First-principles data

Calculations on ZnInAsTe (Cc) with HSE06 yield a calculated least direct gap of 1.24 eV.
With r2SCAN, we obtain for ScP3O9 (Cc) an electron Frohlich coupling of 7.31 and a mean longitudinal polar phonon of 86 meV.
With r²SCAN+rVV10, we obtain for K<sub>2</sub>PbUTe<sub>4</sub> (#10) a mean Bader charge (K) of 0.79 e, a mean Bader charge (Pb) of 0.79 e, a mean Bader charge (U) of 1.80 e and a mean Bader charge (Te) of -1.05 e.
With r2SCAN, we obtain for AgAu<sub>3</sub>ZnGa (#11) a unscreened plasma energy of free electrons of 6.42 eV, a least unscreened plasma energy over polarisations of 6.26 eV, a plasmonic quality −ε1/ε2 at 633 nm of 1.2, a sunlight absorbed by an opaque piece of 21 %, a daylight through a 10 nm film of 25 % and a width of hyperbolic range of 0.00 eV.
With r²SCAN+rVV10, we obtain for CsUS<sub>3</sub> (#221) a calculated band gap of 0.98 eV.
Calculations on ScHfTi (#63) with r2SCAN yield a plasma frequency of 2.73 eV, a rms Fermi velocity of 2.61 ×10⁵ m/s, a resistivity times mean free path of 18.4 ×10⁻¹⁶ Ω m², a lowest plasma frequency of 2.42 eV, a highest plasma frequency of 3.23 eV and a resistivity times mean free path along best axis of 13.3 ×10⁻¹⁶ Ω m².
With r²SCAN+U, we obtain for CuFeCrO<sub>4</sub> (#91) a magnetisation of 0.88 T.
With r²SCAN+rVV10 with HSE06 band edges, we obtain for interstitial H in ZnAlSbTe (R3m) (in the growth that favours it most) a formation energy with Fermi level in mid gap of 1.72 eV.
Calculations on a v<sub>N</sub>-Si<sub>B</sub> pair in zincblende boron nitride with PBE0 yield a transition level above valence band (+2/+1) of 2.97 eV, a transition level above valence band (+1/0) of 3.24 eV, a transition level above valence band (0/-1) of 4.35 eV and a transition level above valence band (-1/-2) of 4.94 eV.
Calculations on TiV<sub>2</sub>Cr<sub>2</sub> (#63) with r2SCAN yield a states at the Fermi level per eV per atom of its element (Ti 3d) of 0.63, a states at the Fermi level per eV per atom of its element (V 3d) of 1.10 and a states at the Fermi level per eV per atom of its element (Cr 3d) of 0.69.
Calculations on Ir<sub>Nb</sub> (site 1 of 3) in niobium diselenide (#187) (1 in 12) with GFN1-xTB (tight binding) yield a density of states within about 0.4 eV of the Fermi level of 0.927 states/eV per atom.
With HSE06, we obtain for F<sub>O</sub> in barium borophosphate (#154) (site 6c at 0.14 0.57 0.7) (remark: further charges may be stable) a transition level above valence band (+1/-1) of 4.38 eV and a transition level below conduction band (+1/-1) of 3.15 eV.
With r2SCAN, we obtain for HoRh2Ge2 (I4/mmm) (remark: 4f moments left out) a net moment of 0.00 μB/atom.
Calculations on ordered Cd<sub>0.6</sub>Hg<sub>0.4</sub>S<sub>0.2</sub>Se<sub>0.8</sub> (#160) with r2SCAN yield a density of 6.351 g/cm³, a mean distance to the nearest neighbour of 2.628 Å, a lattice constant a of 4.315 Å, a lattice constant c of 52.84 Å and a mean distance from the Hg site to its 4 nearest neighbours of 2.665 Å.
Calculations on C<sub>4</sub>H<sub>8</sub>N<sub>3</sub>O<sub>4</sub>As (#1) with B3PW91 yield a calculated smallest direct gap of 5.144 eV.
With r2SCAN, we obtain for La<sub>3</sub>Ag<sub>4</sub>In<sub>2</sub> (#12) a field gradient Vzz (In) of 12.0 ×10²¹ V/m², a field gradient's asymmetry (In) of 0.26, a quadrupole coupling size (In) of 224 MHz and a highest NQR line (In) of 37.2 MHz.
With r²SCAN+rVV10, we obtain for RbLiHfSe<sub>3</sub> (#11) a mean Bader charge (Rb) of 0.82 e, a mean Bader charge (Li) of 0.86 e, a mean Bader charge (Hf) of 2.12 e and a mean Bader charge (Se) of -1.27 e.
Calculations on Ca<sub>4</sub>(CN<sub>2</sub>)N<sub>2</sub> (#62) with GW (G0W0@r²SCAN) yield a calculated least direct gap of 3.05 eV, a quasiparticle weight at valence top of 0.74 and a quasiparticle weight at conduction bottom of 0.81.
Calculations on germanium monoxide (#29) with r²SCAN+rVV10 yield an electron mass within layers of 1.1 m_e, an electron density of states mass of 1.8 m_e, an effective density of conduction states at 300 K of 6.1e+19 per cm³, a distance to the next conduction band of 0.00 eV, a hole mass of 0.96 m_e and a hole mass within layers of 1.5 m_e.
As measured, YInO3 (P63cm) has a band gap of 3.8 eV (powder, diffuse reflectance edge). Calculations on hexagonal yttrium indium oxide (#185) with B3PW91 yield a calculated widest gap near the Fermi level of 3.902 eV and a calculated gap between filled and empty levels of 3.902 eV.
With r2SCAN, we obtain for Ba<sub>2</sub>Nb<sub>2</sub>O<sub>7</sub> (#36) (at 300 K) a lattice thermal conductivity of 2.5 W/(m K), an isotopically pure lattice thermal conductivity of 2.5 W/(m K), a lattice thermal conductivity in 100 nm grains of 2.1 W/(m K), a lattice thermal diffusivity of 1.1 mm²/s, an isochoric heat capacity of 2.20 MJ/(m³ K) and a heat capacity weighted anharmonic linewidth percent of frequency of 3.5.
Calculations on Ag2ZnSnS3Se (P1) with HSE06 yield a calculated smallest direct gap of 1.523 eV.
Calculations on Al<sub>2</sub>SnS<sub>4</sub> (#56) with r²SCAN+rVV10 yield a density of 3.08 g/cm³, an energy above competing phases of 28 meV/atom and a cohesive energy of 4.35 eV/atom.
Calculations on CdAlSbSe (11-20) (#160) (15.2 Å film) with HSE06 yield a surface ionization energy of 5.53 eV.
Calculations on Nb<sub>6</sub>FeRh (#139) with r2SCAN yield an energy of formation of -0.09 eV/atom.
With r2SCAN, we obtain for ThCo2Si2 (I4/mmm) a bulk modulus of 157 GPa.
With r2SCAN, we obtain for La2Ni2Zn (Immm) a shear modulus of 19.3 GPa, a Young's modulus of 53.4 GPa, a Poisson ratio of 0.38, a density of 7.52 g/cm³, a hydrostatic bulk modulus of 74.3 GPa and a universal anisotropy index of 0.75.
With r²SCAN+rVV10, we obtain for SbI2Cl (P-1) a volume of 38.8 Å³/atom.
Calculations on Y<sub>6</sub>Rh<sub>2</sub>N (#14) with r2SCAN yield a volume of 23.7 Å³/atom.
With HSE03, we obtain for La<sub>3</sub>FeC<sub>3</sub> (#63) a net moment of 0.25 μB/atom.
Calculations on the Mössbauer signal from 237Np nuclei in CsNa<sub>2</sub>NpO<sub>5</sub> (#71) with r2SCAN yield an isomer shift against NpAl2 (Np) of -81 mm/s, a quadrupole coupling (Np) of -98.92 mm/s, a field gradient Vzz (Np) of -50.6 ×10²¹ V/m² and a field gradient's asymmetry (Np) of 0.07.
Calculations on Fm-3m SrF2(111) on P21/m TiS3(001) with r²SCAN+rVV10 yield a work of separation of 0.301 J/m², a shortest distance across of 3.11 Å and an interface dipole of -0.0144 eV.